Task: estimate the HSE06 result for tetragonal Na5CuO2S in P4/mmm.
Answer: calculated least direct gap 3.41 eV

Task: estimate the HSE06 result for rhombohedral Na3VO3S in R3c.
Answer: calculated least direct gap 4.37 eV

Q: What does HSE06 give for tetragonal PbAu2(CN)4 in I4/mmm?
A: The calculated least direct gap is 1.66 eV.

Q: What does HSE06 give for monoclinic Sb3O4F in P2/c?
A: The calculated least direct gap is 3.75 eV.

Task: estimate the r²SCAN result for trigonal lithium zirconium nitride (Li2ZrN2) in P-3m1.
Answer: calculated least direct gap 2.80 eV

Task: estimate the HSE06 result for orthorhombic CaAl2Se4 in Cccm.
Answer: calculated least direct gap 3.99 eV

Task: estimate the HSEsol result for BaZnO2 in I-42d.
Answer: calculated least direct gap 4.01 eV, density 6.38 g/cm³ and energy above competing phases 95 meV/atom

Task: estimate the HSE06 result for rhombohedral LiErS2 in R-3m (remark: 4f levels left out).
Answer: calculated least direct gap 3.98 eV

Task: estimate the r²SCAN result for rhombohedral MgNi3O6 in R3.
Answer: calculated least direct gap 0.99 eV

Task: estimate the HSE06 result for orthorhombic tin dibromide (SnBr2) in Pnma.
Answer: calculated least direct gap 3.29 eV
In the lab, SnBr2 (Pnma) shows a band gap of 3.4 eV (powder, 300 K, diffuse reflectance).

Q: What does HSE06 give for monoclinic chlorine monofluoride (ClF) in P21/c?
A: The calculated least direct gap is 3.81 eV.

Q: What does HSE06 give for AuAlO2 in I-4m2?
A: The calculated least direct gap is 3.31 eV.

Task: estimate the HSE06 result for orthorhombic BiSb3O4Br4 in Amm2.
Answer: calculated least direct gap 2.52 eV

Task: estimate the HSE06 result for orthorhombic Li4(CN2)F2 in Pmna.
Answer: calculated least direct gap 6.61 eV, density 1.86 g/cm³ and energy above competing phases 46 meV/atom

Q: What does GGA-PBE give for cubic silicon(IV) oxide (SiO2) in I-43m?
A: The calculated least direct gap is 5.79 eV.
Experiment gives SiO2 (P42/mnm) an optical gap of 8.75 eV (single crystal, 290 K, optical absorption threshold).

Task: estimate the HSE06 result for Cs2RbBiCl6 in Fm-3m.
Answer: calculated least direct gap 4.94 eV

Q: What does HSE06 give for orthorhombic Cs2HgS2 in Ibam?
A: The calculated least direct gap is 2.81 eV.

Task: estimate the HSE06 result for tetragonal ReGaSi in P4/nmm.
Answer: calculated least direct gap 1.28 eV

Q: What does HSE06 give for RaMgAcTaO6 in P21/m?
A: The calculated least direct gap is 5.64 eV.

Task: estimate the HSE06 result for orthorhombic LaPaN2Se in Amm2.
Answer: calculated least direct gap 2.78 eV

Task: estimate the HSE06 result for triclinic LiLu3O5 in P-1.
Answer: calculated least direct gap 5.86 eV, density 8.65 g/cm³ and energy above competing phases 59 meV/atom

Q: What does HSE06 give for rhombohedral Nd4Ti3O12 in R-3 (remark: 4f levels left out)?
A: The calculated least direct gap is 4.57 eV.

Task: estimate the HSE06 result for TiTa2O7 in I-4m2.
Answer: calculated least direct gap 3.93 eV

Q: What does r2SCANh give for monoclinic Lu3Ta2O9(OH) in Pc?
A: The calculated least direct gap is 5.52 eV, the calculated band gap with spin-orbit coupling is 5.21 eV, the density is 9.34 g/cm³ and the energy above competing phases is 24 meV/atom.

Task: estimate the HSE06 result for rhombohedral HfTi2S6 in R-3.
Answer: calculated least direct gap 1.62 eV

Task: estimate the HSE06 result for orthorhombic InSn8 in Imma.
Answer: calculated least direct gap 0.76 eV

Q: What does HSE06 give for hexagonal NaReP2 in P63/mmc?
A: The calculated least direct gap is 1.57 eV.

Q: What does HSE06 give for Ba2SeS in R-3m?
A: The calculated least direct gap is 3.14 eV.

Q: What does HSE06 give for monoclinic RbSb2O5F in Cm?
A: The calculated least direct gap is 4.63 eV.

Q: What does HSE06 give for orthorhombic Rb2CuP in Cmcm?
A: The calculated least direct gap is 1.84 eV, the density is 3.70 g/cm³ and the energy above competing phases is -22 meV/atom.

Task: estimate the r2SCAN+U result for kotoite-type manganese orthoborate.
Answer: calculated least direct gap 3.22 eV

Q: What does HSE06 give for monoclinic NaDyTi2O6 in P21/m (remark: 4f levels left out)?
A: The calculated least direct gap is 3.90 eV.